Li<sub>2</sub>BaZrF<sub>8</sub> (I-4)
functional: r2SCAN meta-GGA
cell volume per atom: 13.1 A^3/atom

MgCN<sub>2</sub> (R-3m)
functional: HSE06 hybrid DFT
cell volume per atom: 10.9 A^3/atom

LaAlGa2O6 (R-3)
functional: TM
cell volume per atom: 12.5 A^3/atom

K2TaRuO6 (Fm-3m)
functional: MACE-MPA-0 (machine-learned potential)
remark: not the ground state
cell volume per atom: 12.7 A^3/atom

CrZrTiO<sub>6</sub> (P4<sub>2</sub>nm)
functional: r2SCAN+U
cell volume per atom: 10.9 A^3/atom

Sn<sub>3</sub>Ge<sub>2</sub> (Imm2), under an applied pressure of 1 GPa
functional: DFT (PBEsol)
cell volume per atom: 29.3 A^3/atom

Lu1.5Gd0.5O3 (Ia-3), random alloy
functional: r2SCAN meta-GGA
cell volume per atom: 14.3 A^3/atom

Y<sub>6</sub>WSe<sub>12</sub> (R-3)
functional: PET-OMAD-S (machine-learned potential)
cell volume per atom: 25.4 A^3/atom

La<sub>2</sub>In<sub>3</sub>N<sub>5</sub> (P2<sub>1</sub>)
functional: r2SCAN meta-GGA
cell volume per atom: 17.8 A^3/atom

CsAgGeF<sub>6</sub> (P312)
functional: r2SCAN meta-GGA
cell volume per atom: 20.0 A^3/atom

ZrSn<sub>3</sub>O<sub>8</sub> (Cm)
functional: PET-OMat-S+D3(BJ) (machine-learned potential)
cell volume per atom: 14.5 A^3/atom

AgO (Pm-3n)
functional: r2SCAN meta-GGA
cell volume per atom: 13.0 A^3/atom
measured: AgO (C2/c): volume = 13.31 Å³/atom (diffraction)

B2 RhAl (Pm-3m)
functional: r2SCAN-L
cell volume per atom: 13.3 A^3/atom

Ta5NbMo6 (Immm), -3% biaxial strain in the (100) plane
functional: r2SCAN meta-GGA
cell volume per atom: 16.2 A^3/atom

Co3Cu2Ni (C2/m)
functional: DFT (PBEsol)
cell volume per atom: 10.8 A^3/atom

Y<sub>2</sub>Ni<sub>5</sub>C<sub>3</sub> (P4/mbm)
functional: r2SCAN meta-GGA
cell volume per atom: 12.7 A^3/atom

α-CO (P213)
functional: DFT-LDA
cell volume per atom: 17.0 A^3/atom

Y<sub>2</sub>AlSi<sub>2</sub> (Immm), (001) in-plane biaxial strain of -0.5%
functional: DFT-LDA
cell volume per atom: 19.2 A^3/atom
measured: unstrained Y2AlSi2 (Immm): volume = 20.17 Å³/atom (diffraction)

NiTi (P-3), (0001) in-plane biaxial strain of -2%
functional: HSE06 hybrid DFT
cell volume per atom: 13.2 A^3/atom
measured: unstrained NiTi (P-3): volume = 13.66 Å³/atom (diffraction)

CaPdAlSi<sub>2</sub> (I-4m2), (100) in-plane biaxial strain of +3.6%
functional: DFT (PBEsol)
cell volume per atom: 18.0 A^3/atom

VCu<sub>8</sub> (I4/mmm)
functional: DFT (PBEsol)
remark: not the ground state
cell volume per atom: 11.7 A^3/atom

Zr4FeCo (I422)
functional: r2SCAN meta-GGA
cell volume per atom: 18.7 A^3/atom

EuSb₂F₁₂ (C2, monoclinic)
functional: r2SCAN+rVV10
cell volume per atom: 14.8 A^3/atom

Mn<sub>2</sub>Zr<sub>2</sub>CSn<sub>2</sub> (I4/mmm)
functional: DFT (PBEsol)
cell volume per atom: 16.8 A^3/atom

CsCl-type MnPd, (001) in-plane biaxial strain of +1.2%
functional: DFT (PBEsol)
remark: not the ground state
cell volume per atom: 14.4 A^3/atom
measured: unstrained MnPd (Pm-3m): volume = 15.63 Å³/atom (diffraction)

Li<sub>3</sub>LaAg<sub>2</sub>Au<sub>2</sub> (C2/m)
functional: PET-MAD-S 1.6 (machine-learned potential)
cell volume per atom: 18.9 A^3/atom

BiSbCl<sub>6</sub> (P1)
functional: r2SCAN+rVV10
cell volume per atom: 29.7 A^3/atom

AsH4Br (P4/nmm)
functional: HSE06+D3
cell volume per atom: 13.9 A^3/atom

C<sub>4</sub>O<sub>6</sub> (P2<sub>1</sub>/c)
functional: HSE06+D3(BJ)
cell volume per atom: 11.9 A^3/atom

KAuO<sub>2</sub> (C2/m)
functional: DFT (PBEsol)
cell volume per atom: 16.6 A^3/atom
measured: KAuO2 (Pmmm): volume = 15.75 Å³/atom (diffraction)

Al<sub>4</sub>P<sub>2</sub>AsSb (P-4m2)
functional: GFN1-xTB (tight binding)
cell volume per atom: 22.2 A^3/atom

Rh<sub>2</sub>CrGe (Fm-3m)
functional: r2SCAN meta-GGA
cell volume per atom: 13.7 A^3/atom